compound  space group  system  functional  volume [Å³ per atom]  measured
H-phase Ti2CS  -  +2% biaxial strain in the (0001) plane  PET-OMat-S (machine-learned potential)  12.8  unstrained Ti2CS (P63/mmc): volume 12.49 Å³/atom (diffraction)
SrCu2Si  P63/mmc  -  r2SCAN+rVV10  19.3  -
Lu1 O4 Pa1  #59  -  r2SCAN meta-GGA  12.7  -
LuBiO2Te  Cmcm  -  r2SCAN+D4  19.1  -
Lu1 O7 Sc1 Si2  #5  -  r2SCAN meta-GGA  12.0  -
sulphotsumoite (Bi3Te2S)  -  -  vdW-DF-cx  31.4  -
In1 Te1  #194  -  r2SCAN+rVV10  30.0  In1 Te1 (Fm-3m): volume 29.22 Å³/atom (diffraction)
Al3NP2  P3m1  -1.6% biaxial strain in the (11-20) plane  PET-OMat-S (machine-learned potential)  16.9  -
antiperovskite K3OI  -  at 4 GPa  r2SCAN meta-GGA  26.0  K3OI (Pm-3m) at ambient pressure: volume 29.49 Å³/atom (diffraction)
Cs2 Ge3 O7  #113  -  r2SCAN+rVV10  17.7  -
N2 Ta1 V1  #174  -  PET-OMat-S (machine-learned potential)  10.6  -
Al2 Ni1 Ru1  #123  -  GGA-PBEsol  12.5  -